Simulation summary

TaPd2 in Immm, (001) biaxial strain, ε = +1.2% by HSE → volume 15.7 Å³ per atom [lab value: unstrained TaPd2 (Immm): volume = 15.36 Å³/atom (diffraction)]